- GaGeBi in R-3m: DFT (PBEsol) mean atomic volume 28.7 Å³/atom
- BaSr3Zn2 in P4mm, -1% uniaxial strain along [001]: hybrid DFT (HSE06) mean atomic volume 40.0 Å³/atom
- CeNi(PO₄)₂ in P-3m1: r2SCAN+U mean atomic volume 12.2 Å³/atom
- TaS₂IBr in P-1: vdW-DF3-opt2 mean atomic volume 26.2 Å³/atom
- MnNi₂Ga in P4/mmm: MACE-MPA-0 (machine-learned potential) mean atomic volume 12.4 Å³/atom
- MgSb₂Se₄ in Pnma: DFT (r2SCAN) mean atomic volume 26.9 Å³/atom
- copper(I) dicyanamide in Cmcm, ε_biax = -1% in the (001) plane: HSE06+D3 mean atomic volume 14.2 Å³/atom
- TaTi4W5 in P4/mmm: TM mean atomic volume 16.0 Å³/atom
- barium monosilicide in Pnma: DFT (r2SCAN) mean atomic volume 31.3 Å³/atom [experiment: BaSi (Cmcm): volume 30.97 Å³/atom (diffraction)]
- MgFeIr₂ in Fm-3m: DFT (r2SCAN) mean atomic volume 13.9 Å³/atom
- MgTiN₂ in R-3m: MS-PBEl mean atomic volume 9.9 Å³/atom
- Li₂TaNbO₄ in P-3m1, periodic 2/2 multilayer: PET-OMat-S+D3(BJ) (machine-learned potential) mean atomic volume 9.4 Å³/atom
- KCeMnTe3 in Cmcm: r2SCAN+rVV10 mean atomic volume 34.9 Å³/atom
- BaTaCu2As3 in P2221: DFT (r2SCAN) mean atomic volume 22.4 Å³/atom
- Nb₆TeSe₂ in C2/m: r2SCAN+rVV10 mean atomic volume 20.1 Å³/atom
- Be₄Si₄SbAs₇ in P1: hybrid DFT (HSE06) mean atomic volume 19.5 Å³/atom